First-principles data

CaIrO3-type alumina was studied in r2SCAN, where its theoretical density equals 4.14 g/cm^3, its energy above the lowest-energy combination of other phases equals 293 meV atom⁻¹ and its atomisation energy per atom equals 6.16 eV atom⁻¹. In experiments on Al2O3 (hexagonal, R-3c), the density is 3970 kg/m³. In experiments on Al2O3 (phase not stated), the cohesive energy is 6.39 eV per atom.

SnWO4 [P213] was studied in r2SCAN, where its calculated E_gap equals 4.0 eV. When it is measured, the band gap is 2.7 eV (β (cubic), direct, approximate).

Y2Co3Ga9 [Cmcm] was studied in PBE, where its volume per atom equals 16 A^3/atom.

Within WC, trigonal CaZnSe2 [P3m1, #156] is found to have an orientationally averaged effective hole mass (harmonic average) of 0.640 mₑ.

Within PBE, TmAu3 [Cmcm] is found to have a volume per atom of 20 A^3/atom. Experimentally, TmAu3 (Pmmn) has a volume of 18.83 Å³/atom (diffraction).

Within PBEsol+D3(BJ), alpha-quartz silica (remark: doubtful) is found to have an orientationally averaged effective hole mass (harmonic average) of 3.149 mₑ.

Within an independent-particle absorption spectrum (r2SCAN+rVV10, shifted to HSE06's gap), Rb2Se3 [Cmc21] is found to have an electronic contribution to the relative permittivity at the independent-particle level of 5.18, a Δn(ω→0) in the IPA of 0.644, an independent-particle refractive index in the long-wavelength limit of 2.28, a polarization-dependent absorption edge shift of 0.37 eV and a calculated absorption onset relative to the band gap of 0.13 eV.

TiV(BO3)2 [R-3] was studied in HSE06, where its enthalpy of formation equals -2.7 eV atom⁻¹.

Within PBEsol, fcc gold is found to have a volume per atom of 17 A^3/atom. Measurements on it find a volume of 16.96 Å³/atom (diffraction).

Within PET-OMAD-S (machine-learned potential), γ-VH2 [Fm-3m] (remark: without LO-TO splitting) is found to have an ω_max(Γ) of 1391 cm-1.

Within PBEsol, hexagonal osmium [P63/mmc, #194] (under an applied pressure of 3 GPa) is found to have a bulk modulus of 449 GPa. Measurements on Os (P63/mmc) at ambient pressure find a bulk modulus of 373 GPa (polycrystal, 298 K).

cubic Ra2PbTiO6 [Fm-3m, #225] was studied in r2SCANh, where its volume per atom equals 14 A^3/atom.

Within r2SCAN, rhombohedral NaZn4P3 [R-3m, #166] is found to have a magnetic moment of 0.0 Bohr magnetons per atom.

Within PBE, hexagonal KBa [P-6m2, #187] is found to have a theoretical density of 2.13 g/cm^3, an atomisation energy per atom of 1.28 eV atom⁻¹ and a density of states at the Fermi energy of 1.30 per eV per atom.

monoclinic Ni3Fe2O6 [C2/m, #12] was studied in r2SCAN+U, where its theoretical density equals 5.81 g/cm^3.

Within r2SCAN, orthorhombic BaB2C6 [Cccm, #66] is found to have a calculated E_gap of 0.0 eV.